Co<sub>2</sub>CuGe<sub>2</sub> (space group Pmma) by r²SCAN -> C<sub>44</sub> 87.5 GPa, C<sub>55</sub> 71.1 GPa, C<sub>66</sub> 99.2 GPa
Ta2PtAl3 (space group R-3m) by r²SCAN -> density of electronic states at ε<sub>F</sub> 0.39 per eV per atom
Ca<sub>5</sub>As<sub>4</sub> (space group Cmce) by r2SCAN+rVV10 -> C<sub>44</sub> 24.6 GPa, C<sub>55</sub> 39.2 GPa, C<sub>66</sub> 18.2 GPa
MgNiO<sub>2</sub> (space group P4/mmm) by HSE06 -> site magnetic moment (max.) 1.67 Bohr magnetons, volume magnetization μ<sub>0M</sub> 0.00 T, min(E<sub>non</sub>-FM) − E<sub>FM</sub> -126 meV per magnetic atom
YBiIrO<sub>5</sub> (space group C2/m) by r2SCAN+rVV10 -> density 8.67 g/cc, formation energy with respect to competing phases 74 meV/atom, crystal binding energy relative to isolated atoms 5.56 eV/atom, D(E<sub>F</sub>) 0.08 per eV per atom
TaMnCo<sub>2</sub> (space group Fm-3m) by PBEsol (remark: without LO-TO splitting) -> top zone-centre optical mode 253 cm-1
LuAg<sub>2</sub> (space group I4/mmm) by PBE -> volume per atom 21 Å³/atom
ScCu<sub>2</sub>Zn<sub>9</sub> (space group I4<sub>1</sub>/amd) by r²SCAN -> density of electronic states at ε<sub>F</sub> 0.24 per eV per atom
CsAuI<sub>4</sub>O<sub>12</sub> (space group P-1) by r²SCAN -> O 2p electron count per atom (filled states) 4.9, DOS-weighted average of E − E<sub>VBM</sub> over occupied O 2p states -2.31 eV
Ba<sub>4</sub>Pu<sub>3</sub>MoO<sub>12</sub> (space group Im-3m) by r²SCAN -> volume magnetization μ<sub>0M</sub> 0.22 T
ZnTe (space group F-43m) by PBEsol -> theoretical bandgap 1.3 eV [measured: band gap = 2.26 eV]
Hf<sub>4</sub>C<sub>3</sub>N (space group R-3m), (10-11) face, terminated by N over Hf by r²SCAN -> work function 4.5 eV
Nb<sub>2</sub>MoO<sub>6</sub> (space group P6<sub>3</sub>/mcm) by r²SCAN -> density 6.06 g/cc, formation energy with respect to competing phases 272 meV/atom, crystal binding energy relative to isolated atoms 6.28 eV/atom, D(E<sub>F</sub>) 0.22 per eV per atom
TlCuIF<sub>2</sub> (space group P2<sub>1</sub>/m) by r2SCAN shifted to the HSE06 gap -> theoretical absorption edge offset above E<sub>g</sub> 0.31 eV, photon energy hν at the 10 per micron onset of direct absorption 2.09 eV, linear absorption coefficient (direct transitions, 589 nm) 11 per μm, η<sub>max</sub> of an ideal 0.5 μm thick solar cell (direct transitions only) 20.0 %
Ag<sub>2</sub>PbPuBr<sub>8</sub> (space group P-1) by r2SCAN+rVV10 -> Pu local moment 4.09 Bohr magnetons
C<sub>9</sub>H<sub>11</sub>Cd<sub>2</sub>NO<sub>13</sub> (space group P-1), (100) face, terminated by H (out of H<sub>2</sub>O<sub>2</sub>) over half a layer of H, HO<sub>2</sub> (out of H<sub>2</sub>O<sub>2</sub>) and 2 O by r2SCAN+rVV10 -> direction-averaged surface stress (tensile positive) 0.3 N/m
hafnium dodecaboride (110)/cubic cadmium selenide (110) junction by r2SCAN+rVV10 (remark: this method failed a lab check: work of separation) -> separation work 1.39 J m-2
Ba<sub>3</sub>In<sub>2</sub>TeO<sub>9</sub> (space group P-3m1) by r²SCAN -> ΔH<sub>f</sub> -2.3 eV/atom
Mo<sub>2</sub>IrNi (space group Pmmm) by BEEF-vdW -> lowest zone-center optical phonon frequency (negative if imaginary) 123.6 cm-1
BiGaTiS<sub>5</sub> (space group P-1) by r2SCAN+rVV10 -> volume per atom 22 Å³/atom
K3TbSi2O7 (space group #193) by r²SCAN -> conduction-band density-of-states effective mass 0.57 m0, effective DOS N<sub>c</sub> (T = 300 K) 1.1e+19 cm⁻³, energy separation between the two lowest conduction bands 0.52 eV, effective mass (holes) 2.2 m0, m<sub>dh</sub>* 2.6 m0, 300 K effective density of valence-band states N<sub>V</sub> 1e+20 cm⁻³
ZrAgSn (space group P63mc), 119Sn Mössbauer spectrum by r²SCAN -> Sn isomer shift relative to CaSnO<sub>3</sub> or SnO<sub>2</sub> 1.60 mm/s, ΔE<sub>Q</sub>(Sn) -0.38 mm/s, principal EFG component V<sub>zz</sub> at the Sn site 4.54 ×10²¹ V/m², (V<sub>xx</sub> − V<sub>yy</sub>)/V<sub>zz</sub> at the Sn site 0.00
HfTiCo2Sb2 (space group Pm) by r²SCAN -> hole eff. mass (a direction) 1.2 m0, hole effective mass along b 1.4 m0, hole effective mass m<sub>h</sub>* normal to the (001) plane 1.9 m0
SrSc<sub>2</sub>O<sub>4</sub> (space group Fd-3m) by r²SCAN -> electron Fröhlich parameter α<sub>e</sub> 2.80, e⁻ polaron binding energy 210 meV, m*<sub>pol</sub> (electron) 1.7 m0, α<sub>h</sub> 3.80, hole polaron binding energy 289 meV, hole-polaron mass m<sub>pol</sub> 4.1 m0